DFT results

Crystal, Space group, Method, Result, experiment
CaCo2P2O8, P-1, r²SCAN+U, calculated least direct gap 3.93 eV, -
BeZnTe2, R3m, HSE06+D3, calculated least direct gap 3.11 eV; calculated band gap with spin-orbit coupling 2.13 eV; density 5.62 g/cm³; energy above competing phases 38 meV/atom, -
Y2TeSe2, Immm, HSE06, calculated least direct gap 2.55 eV; calculated band gap with spin-orbit coupling 1.96 eV; calculated least direct gap with spin-orbit coupling 2.48 eV, -
Al4FeO7, Cmcm, r²SCAN+U, calculated least direct gap 2.59 eV, -
Li2TlCO7P, P21/m, HSE06, calculated least direct gap 3.48 eV; calculated band gap with spin-orbit coupling 3.34 eV; calculated least direct gap with spin-orbit coupling 3.50 eV, -
BiAuTe2, R-3m, HSE06, calculated least direct gap 1.68 eV; calculated band gap with spin-orbit coupling 0.52 eV; calculated least direct gap with spin-orbit coupling 0.65 eV, -
BaBS3, P1, HSE06, calculated least direct gap 2.65 eV, -
NbPdCa2O6, P21/m, HSE06, calculated least direct gap 1.61 eV, -
Li2MgBr4, Cmmm, r2SCAN, calculated least direct gap 5.41 eV, -
GaNaP, C2/m, HSE06, calculated least direct gap 1.45 eV, -
BaLiP, P-6m2, r²SCAN+rVV10, calculated least direct gap 1.01 eV, -
Fr3B12H12I, R-3m, HSE06, calculated least direct gap 5.28 eV; calculated band gap with spin-orbit coupling 5.00 eV; calculated least direct gap with spin-orbit coupling 5.00 eV, -
eitelite Na2MgC2O6, -, LAK, calculated least direct gap 5.55 eV, -
TlLi2Na3I6, C2/m, r²SCAN+rVV10, calculated least direct gap 3.77 eV; calculated band gap with spin-orbit coupling 3.18 eV, -
Mg3Li2Cl8, C2/m, HSE06, calculated least direct gap 6.88 eV; calculated band gap with spin-orbit coupling 6.85 eV, -
Al2Co2S5, R3m, r²SCAN+rVV10, calculated least direct gap 0.62 eV, -
TiRb2F5, Immm, HSE06, calculated least direct gap 3.31 eV, -
U2PaRb3As6, C2/m, r²SCAN+rVV10, calculated least direct gap 0.87 eV; calculated band gap with spin-orbit coupling 0.76 eV, -
scheelite-type VYO4, I41/a, HSE06, calculated least direct gap 4.40 eV; calculated band gap with spin-orbit coupling 4.40 eV, "VYO4 (I41/amd): optical gap = 4.0 eV (approximate absorption edge); VYO4 (zircon, I41/amd): band gap = 3.8 eV (single crystal, optical absorption and reflectance)"
VCuTl2S4, Fddd, r²SCAN+rVV10, calculated least direct gap 1.35 eV; calculated band gap with spin-orbit coupling 1.17 eV, -
MgLiKS2, I-4m2, r2SCAN, calculated least direct gap 4.07 eV, -
RhSr2BaO6, P21/c, HSE06, calculated least direct gap 1.54 eV, -
SnTe2, I-42d, HSE06+D3, calculated least direct gap 1.02 eV; density 5.95 g/cm³; energy above competing phases 102 meV/atom, -
PbO, P4/nmm, HSE06, calculated least direct gap 2.98 eV; calculated band gap with spin-orbit coupling 2.18 eV, "smallest direct gap = 2.84 eV (300 K, optical absorption), band gap = 1.9 eV (tetragonal alpha-PbO, optical measurement)"